Simulation summary

At the r²SCAN+U level, perovskite YTiO₃ shows a magnetization M of 0.20 μB per atom. Experiment gives it a net moment of 0.168 μB/atom (in a field of 7 T along the easy axis, at 5 K, by SQUID magnetometry, on a single crystal).
At the r2SCAN level, Sc4ZrFe5 in P4/mmm (at 4 GPa) (remark: doubtful: the run may have ended in a false, metastable or unconverged electronic or spin state) shows a magnetization M of 0.41 μB per atom.
At the r²SCAN+rVV10 level, Sr₄C₂₆O₃(CO₃) in No. 150 shows a magnetization M of 0.00 μB per atom.
At the r2SCAN level, Rb₂LiVS₄ in No. 70 shows a magnetization M of 0.00 μB per atom.
According to r²SCAN+rVV10, Ge in No. 65 has a magnetization M of 0.00 μB per atom.
According to TASK, CaMgCoGa₂ in No. 123 has a magnetization M of 0.22 μB per atom.
At the r2SCAN level, Rh5In6 in Immm shows a magnetization M of 0.00 μB per atom.
According to r²SCAN+U, ZnVO₃ in No. 63 has a magnetization M of 0.20 μB per atom.
According to r2SCAN, CsRbSrSi₄ in No. 4 has a magnetization M of 0.00 μB per atom.
According to r2SCAN, Zr₂IrCo in No. 166 ([110]–[001] shear strain: +1.5%) has a magnetization M of 0.00 μB per atom.
At the r2SCAN level, Sr₃SnOSe₄ in No. 26 shows a magnetization M of 0.00 μB per atom.
At the r²SCAN+rVV10 level, K₂UGeS₄ in No. 10 shows a magnetization M of 0.00 μB per atom.
At the r²SCAN+rVV10 level, TaAs₂ in No. 12 shows a magnetization M of 0.00 μB per atom.
At the r2SCAN level, MnBeSeTe in P3m1 (on the lattice of ZnBeSeTe) shows a magnetization M of 1.25 μB per atom.
According to HSE06, Cd₂Si₂SbAs₃ in No. 5 has a magnetization M of 0.00 μB per atom.
At the r²SCAN+rVV10 level, Ca₂(Se₂O₅)(SeO₃) in No. 2 shows a magnetization M of 0.00 μB per atom.
At the r2SCAN level, NiPS in P21/c shows a magnetization M of 0.28 μB per atom.
At the r2SCAN level, HfFe in No. 221 shows a magnetization M of 0.00 μB per atom.
According to r²SCAN+U+rVV10, MgCr(CO3)2 in P2/c has a magnetization M of 0.00 μB per atom.
At the r2SCAN level, NiAuS2 in P63/mmc shows a magnetization M of 0.00 μB per atom.
At the LDA (VWN) level, Mn6InGaC2 in Fm-3m shows a magnetization M of 1.24 μB per atom.
According to HSE03, a film with its surfaces parallel to the (101̄0) planes of CoPt (approximately 9 Å thick, with Ni on the outermost Pt sites) has a magnetization M of 1.26 μB per atom.
According to r²SCAN+rVV10, K₂USe₃ in No. 12 has a magnetization M of 0.33 μB per atom.
At the PBEsol level, CaReF₆ in No. 148 (under uniaxial strain of -2.4% in the [0001] direction) shows a magnetization M of 0.38 μB per atom.
At the PBE0 level, Lu4Al2O9 in P21/c shows a magnetization M of 0.00 μB per atom.
At the r2SCAN level, Sr₂CuFeO₃S in No. 129 shows a magnetization M of 0.00 μB per atom.
According to BEEF-vdW, the Ni₃Cu(112̄0) surface in No. 166 (slab thickness = 7.4 Å) has a magnetization M of 0.45 μB per atom.
At the HSE06 level, LiCdGaS₃ in No. 8 shows a magnetization M of 0.00 μB per atom.
According to r2SCAN, NaNb₃O₈ in No. 59 has a magnetization M of 0.00 μB per atom.
At the PBEsol level, FePdCu₂ in No. 119 shows a magnetization M of 0.82 μB per atom.
According to r²SCAN+rVV10, HgThSe4 in P-1 has a magnetization M of 0.00 μB per atom.
At the r2SCAN level, YNiBeB in No. 63 shows a magnetization M of 0.00 μB per atom.